First-principles data

r2SCAN+rVV10 predicts that ZrVSe (I4/mmm) has a maximum local magnetic moment of 0.64 μ_B, a μ_0M_s of 0.00 T, an absolute DOS spin polarization at E_F of 0.0 % and a lowest energy among non-FM spin configurations, referenced to FM of -8.5 meV per magnetic atom. r2SCAN+rVV10 predicts that RbOs2O8Br (P63/mmc) has an E_form of -1.1 eV atom⁻¹. DFT (r2SCAN) predicts that trippkeite copper(II) metaarsenite has a crystallographic density D_x of 4.41 g cm⁻³, an energy relative to the most stable decomposition products of -6 meV/atom and a cohesion energy of 4.13 eV atom⁻¹. As measured, it has a density of 4.49 g/cm³ (trippkeite, single crystal). DFT (r2SCAN) gives Li2PdIn (F-43m, no. 216) a bulk modulus B_0 of 66 GPa. DFT (PBE) gives CsCl-type RuZr an E_form of -0.7 eV atom⁻¹. In the lab, RuZr (Pm-3m) shows a formation enthalpy of -137 kJ/mol (calorimetry). DFT (PBEsol) gives a neutral S-on-Al antisite in GaAlS3 (R3c) (40-atom cell) a cell spin magnetic moment of 1 μ_B and a maximum local spin moment of 0.201 μ_B. DFT (r2SCAN) gives Th2Zn3Sb3N2 (Imm2, no. 44) a crystallographic density D_x of 7.69 g cm⁻³, an energy relative to the most stable decomposition products of 52 meV/atom, a cohesion energy of 4.26 eV atom⁻¹ and a N(E_F) of 0.18 per eV per atom. DFT (r2SCAN) predicts that Li2Ca2Ta3O10 (I4/mmm, no. 139) has an E_form of -3.0 eV atom⁻¹. SevenNet-l3i5 (machine-learned potential) predicts that Ta3VC4 (Cmmm, no. 65) has a bulk modulus B_0 of 317 GPa. LDA (VWN) predicts that TiAlRu2 (P4/mmm, no. 123) has an average DOS within approximately ±0.2 eV of the Fermi level of 0.633 states/eV per atom and an average electron speed at the Fermi level of 3.832 10⁵ m/s. r2SCAN+U gives FeScO3 (Pm-3m) a crystallographic density D_x of 4.53 g cm⁻³ and an energy relative to the most stable decomposition products of 739 meV/atom. DFT (r2SCAN) predicts that NaCrTiO4 (P2/c, no. 13) has a bulk modulus B_0 of 84 GPa. DFT (r2SCAN) predicts that Nb3CuB4 (Pmmm, no. 47) has a mean atomic volume of 11 Å³ per atom. PET-OMat-S (machine-learned potential) predicts that SnGe7 (Pmm2) (+1.6% biaxial strain in the (001) plane) has a mean atomic volume of 26 Å³ per atom. DFT (PBEsol) predicts that D022 TaGa3 has a net magnetic moment μ of 0.0 μB/atom. DFT (r2SCAN) predicts that Ba2SrIrO6 (R-3, no. 148) has a crystallographic density D_x of 6.88 g cm⁻³ and a cohesion energy of 5.32 eV atom⁻¹. DFT (r2SCAN) predicts that Bi2HgSn2F4 (I4/mmm, no. 139) has an E_form of -1.5 eV atom⁻¹. DFT (PBE) predicts that Sr3Ir4Zn8 (I4/mmm, no. 139) has a net magnetic moment μ of 0.0 μB/atom. DFT (r2SCAN) predicts that VO2F (P1) has a crystallographic density D_x of 3.41 g cm⁻³ and a cohesion energy of 5.45 eV atom⁻¹. DFT (r2SCAN) predicts that Ba3Ir2B2 (I4/mcm) has a √⟨v_F²⟩ of 3.01 10⁵ m/s. DFT (r2SCAN) predicts that CuNiF4 (P21/c, no. 14) has an E_form of -2.0 eV atom⁻¹. DFT (r2SCAN) gives PdCl2 (palladium(II) chloride) (C2/m, no. 12) an E_form of -0.6 eV atom⁻¹. As measured, PdCl2 (phase not stated) has a formation enthalpy of -39 kcal/mol, or -0.564 eV/atom. DFT (PBEsol) gives zinc-blende gallium antimonide ((001) in-plane biaxial strain of +1%) a calculated band gap of 0.0 eV. Experiment gives unstrained GaSb (F-43m) a band gap of 0.8 eV (80 K, optical absorption edge). DFT (LDA) gives the (11-20) surface of ordered Sc0.25In0.5Ga0.25N (R-3m, no. 166) (6.4 Å slab) a workfunction of 5.0 eV. GFN1-xTB (tight binding) gives zinc-blende InP (F-43m) (+1.5% biaxial strain in the (001) plane) a strain energy E_s of 2.838 meV/atom and a half-trace of the in-plane stress tensor (compression negative) of 1.127 GPa. DFT (PBE) predicts that CsY2Au2 (I4/mmm) has a crystallographic density D_x of 5.78 g cm⁻³, an energy relative to the most stable decomposition products of 392 meV/atom, a cohesion energy of 3.37 eV atom⁻¹ and a N(E_F) of 1.00 per eV per atom. r2SCANh gives NaNO (P-1, no. 2) a mean atomic volume of 11 Å³ per atom. r2SCAN+U gives Cs2CrBr4 (I4/mmm) (remark: the magnetic order is undecided) a maximum local magnetic moment of 3.55 μ_B, a μ_0M_s of 0.15 T and a lowest energy among non-FM spin configurations, referenced to FM of 0.0 meV per magnetic atom. DD-r2SCANH with spin-orbit coupling gives MgPtO3 (R-3, no. 148) a calculated band gap of 4.3 eV. PBE+D4 predicts that zinc-blende cadmium selenide (F-43m, no. 216) ((111) in-plane biaxial strain of +1.5%) has a strain energy E_s of 3.193 meV/atom and a half-trace of the in-plane stress tensor (compression negative) of 1.181 GPa. r2SCAN+U predicts that K3Na2Co2F12 (Cm, no. 8) has a mean atomic volume of 14 Å³ per atom. DFT (r2SCAN) predicts that Ta (tantalum) (Im-3m, no. 229) has an average DOS within approximately ±0.2 eV of the Fermi level of 1.227 states/eV per atom and an average electron speed at the Fermi level of 6.345 10⁵ m/s.